First-principles data

Calculations on monoclinic Rh₆CuZn in #12 with DFT (r2SCAN) yield a volume of 13.4 Å³ per atom.
With r2SCAN+rVV10, we obtain for rhombohedral graphite (C) in R-3m (no spin) a volume of 8.7 Å³ per atom. Experiment gives C (R-3m) a volume of 8.74 Å³/atom (diffraction).
With PET-OMat-S (machine-learned potential), we obtain for orthorhombic MgScCo₂Ni₂ in #44 a volume of 13.4 Å³ per atom.
With r2SCAN+rVV10, we obtain for orthorhombic Ba₂SrPt in #63 a volume of 41.5 Å³ per atom.
With r2SCAN+rVV10, we obtain for hexagonal Rb₂ThAu₆ in #189 a volume of 29.4 Å³ per atom.
With DFT (PBEsol), we obtain for hexagonal Y₃Ni₂CuAl₃ in #189 a volume of 17.9 Å³ per atom.
With r2SCAN+rVV10, we obtain for monoclinic Hg₂CdTeSeS in #9 a volume of 29.4 Å³ per atom.
Calculations on monoclinic Nb₅Si₂ in #11 with DFT (r2SCAN) yield a volume of 16.8 Å³ per atom.
Calculations on tetragonal Rb₂NpBr₂Cl₄ in #139 with r2SCAN+rVV10 yield a volume of 31.9 Å³ per atom.
Calculations on Cd7Se6Te in R3m with DFT (r2SCAN) yield a volume of 29.8 Å³ per atom.
With DFT (PBEsol), we obtain for tetragonal MgZnPb₂As₄ in #82 a volume of 27.6 Å³ per atom.
Calculations on rhombohedral ZnHgGe₂O₆ in #146 with SevenNet-l3i5+D3(BJ) (machine-learned potential) yield a volume of 10.4 Å³ per atom.
Calculations on La2HCl3 in C2/m with r2SCAN+rVV10 yield a volume of 25.5 Å³ per atom.
Calculations on tetragonal SnGe₂Si₅ in #111 with DFT (LDA) yield a volume of 21.9 Å³ per atom.
Calculations on hexagonal LaSi₃ in #194 with DFT (r2SCAN) yield a volume of 19.8 Å³ per atom.
Calculations on cubic BaCaRuAlO₆ in #216 with DFT (r2SCAN) (remark: not the ground state) yield a volume of 11.6 Å³ per atom.